* Ba2CrO4 [I4/mmm]: GGA-PBEsol cell volume per atom 14.2 A^3/atom [lab value: Ba2CrO4 (Pna21): volume 16.76 Å³/atom (diffraction)]
* Mg2Al2Se5(0001) surface [P-3m1], Se termination above Al, from the bulk band edges: HSE surface ionization energy 5.42 eV
* Mg3CdO4 [Pmn21], at 600 K: r²SCAN force from third-order IFCs as % of that from second-order IFCs at classical thermal displacements 27, 4ph percentage of the scattering rate of heat-carrying modes 12, Wigner coherence term as a percentage of total κ_L 5
* MgGa5O8 [F-43m]: MACE-MPA-0 (machine-learned potential) bulk elastic modulus 141 GPa
* La3GaO6 [Cmc21], La on Ga's site: r²SCAN with HSE06 band edges number of singly occupied orbitals in the +1 charge state 1, number of singly occupied orbitals in the 0 charge state 0.00, number of singly occupied orbitals in the -2 charge state 0.00, number of singly occupied orbitals in the -4 charge state 0.00
* Cr2S2IBr [Pmm2], temperature: 600 K: r²SCAN+rVV10 grain-interior phonon thermal conductivity parallel to a at 100 nm grain size 4.8 W/(m·K), κ_L ∥ b (within one 100 nm grain) 3.3 W/(m·K), κ_L ∥ c (within one 100 nm grain) 0.28 W/(m·K)
* Re4Fe2PtNi3 [P4mm]: r²SCAN DOS near E_F (about ±0.2 eV) 0.847 states/eV per atom, spin polarisation near the Fermi level 7.28 %, largest single-site spin moment (m_max) 2.567 μ_B
* RbAu(SO4)2 [P-1]: r²SCAN elastic constant C24 3.4 GPa, elastic constant C25 -0.1 GPa, elastic constant C26 2.2 GPa, elastic constant C34 8.3 GPa, elastic constant C35 1.4 GPa, elastic constant C36 -4.0 GPa
* MnFeCoSi [F-43m]: r²SCAN square root of the per-axis mean-square displacement (MSD) of Mn at 0 K 0.036 angstrom, square root of the per-axis mean-square displacement (MSD) of Fe at 0 K 0.037 angstrom, square root of the per-axis mean-square displacement (MSD) of Co at 0 K 0.037 angstrom, square root of the per-axis mean-square displacement (MSD) of Si at 0 K 0.045 angstrom
* TiS2(0001) on an AlInP2(100) [zincblende (110)] substrate: r²SCAN+rVV10 with HSE06 band edges VBO (TiS2 − AlInP2) 1.05 eV, CBO (TiS2 − AlInP2) -0.52 eV
* CuBC4N4 [P-43m], -4.5% uniaxial strain along [001]: GGA-PBEsol lowest ω_opt(Γ) (< 0 if imaginary) 86.22 cm⁻¹, average ε_∞ 3.280, orientationally averaged refractive index in the long-wavelength limit 1.811, refractive index difference n_e − n_o -0.050
* Hf5Sn2 [Cmcm]: r²SCAN Hf 5d electron count per atom (filled states) 3.1, occupied Hf 5d band center relative to the Fermi level -1.77 eV, Sn 5s electron count per atom (filled states) 1.3, occupied Sn 5s band center relative to the Fermi level -8.18 eV, Sn 5p electron count per atom (filled states) 3.1, occupied Sn 5p band center relative to the Fermi level -2.92 eV
* Im-3m Na(110) on R-3m Bi2Se3(0001): r²SCAN+rVV10 with HSE06 band edges (remark: this method failed a lab check: a barrier's change between two metals on one substrate) p-type Schottky barrier height 1.46 eV
* cadmium cyanamide [R-3m]: r²SCAN+rVV10 volumetric mass density 4.86 g cm⁻³, signed distance to the hull of all other phases (positive above) -27 meV atom⁻¹, E_coh per atom 4.70 eV atom⁻¹
* Ag5BiTe4 [Pmmn]: HSE calculated lowest direct bandgap 0.66 eV, calculated energy gap including spin-orbit interaction 0.35 eV, calculated minimum direct band gap with spin-orbit coupling 0.63 eV
* InGa2BAsP3 [Cm]: r²SCAN formation energy per atom -0.22 eV atom⁻¹
* Ti2RhIrSb2 [Pm]: r²SCAN shifted to the HSE06 gap long-wavelength limit of the optical refractive index n_∞ 3.86, optical permittivity ε_opt 14.9, refractive index n (λ = 589 nm) 4.73, optical anisotropy Δn in the long-wavelength limit 0.002, birefringence at a wavelength of 589 nm 0.009, E_onset (direct absorption, α = 1/μm) 2.31 eV
* Gd5Sn3O [P6_3/mcm]: r²SCAN average Bader volume per Gd atom 19.6 Å³, average Bader volume per Sn atom 37.9 Å³, average Bader volume per O atom 14.3 Å³
* Ti2Rh4Zn3 [P-3m1]: r²SCAN plasma frequency ω_p 3.74 eV, root-mean-square Fermi velocity 4.27 ×10⁵ m/s, ρ·λ 16.1 ×10⁻¹⁶ Ω m², lowest plasma frequency ω_p 3.30 eV, ω_p,max 4.49 eV, resistivity–mean free path product along the best axis 12.4 ×10⁻¹⁶ Ω m²
* Sr2Cu5Ga4 [Fmmm]: r²SCAN unscreened free-carrier plasma energy ħω_p 4.17 eV, minimum principal-axis bare plasma energy ħω_p,min 3.40 eV, lowest plasmon energy 12.39 eV, localized surface plasmon resonance quality factor −ε_1/ε_2 at 633 nm 0.37, absorptance averaged over the solar spectrum in the opaque limit 38 %, luminous transmittance of a 10 nm thick film 28 %
* Zr6NiGa2 [P-62m], at 2 GPa: r²SCAN (remark: without LO-TO splitting) highest optical phonon frequency at Γ 225 cm⁻¹
* BaMgSn [P4/nmm]: r²SCAN wavelength of the reflectance dip 430 nm, R_min at the reflectivity dip 44 %
* HfSiO4 [I41/amd], interstitial Cl: HSE charge-state transition level (-/+) referenced to the VBM 2.65 eV, charge-state transition level (-/+) under the CBM 4.58 eV
* Y3VPt12 [P4/mmm]: r²SCAN + spin-orbit coupling orbital contribution to the V magnetic moment with spins oriented along the c axis 0.077 μ_B, μ_orb of V (spins ∥ a) 0.039 μ_B
* Sc6PtZn5 [Cmmm]: r²SCAN hyperbolic bandwidth 0.00 eV, average imaginary part of the interband relative permittivity (800–2500 nm) 23
* wolframite-type manganese molybdate [P2/c]: HSE MFP below which phonons contribute 50% of κ_lat at 300 K (HSE06, BTE) 4.9 nm, fraction of the scattering of heat-carrying phonons arising from four-phonon (4ph) processes in an HSE06 Boltzmann transport calculation at 300 K 7.6 %
* Hg3ZnS2Te2 [P3m1]: LDA calculated electronic band gap 0.00 eV
* Sr6BiSb2I3 [C2/m], 121Sb Mössbauer spectroscopy: r²SCAN+rVV10 isomeric shift of Sb referred to InSb 1.53 mm/s, eQV_zz(Sb) -2.50 mm/s, Sb-site V_zz 5.71 ×10²¹ V/m², η_Q(Sb) 0.00
* AgSnTe3 [C2/m]: r²SCAN+rVV10 plasma frequency ω_p 1.29 eV, root-mean-square Fermi velocity 3.70 ×10⁵ m/s, ρ·λ 115 ×10⁻¹⁶ Ω m², lowest plasma frequency ω_p 0.72 eV, ω_p,max 1.89 eV, resistivity–mean free path product along the best axis 58.4 ×10⁻¹⁶ Ω m²
* Ba3CeNi2O9 [P6_3/mmc]: HSE calculated electronic band gap 3.14 eV
* C15H13BrCl2N2O3 [P-1]: r²SCAN+rVV10 closest C–Cl contact distance 1.72 angstrom, closest C–Br contact distance 1.89 angstrom
* AgBi2Se3Cl [P2_1/m]: HSE06 + spin-orbit coupling intrinsic Seebeck coefficient at 600 K -1 μV/K, intrinsic Seebeck coefficient at 900 K 48 μV/K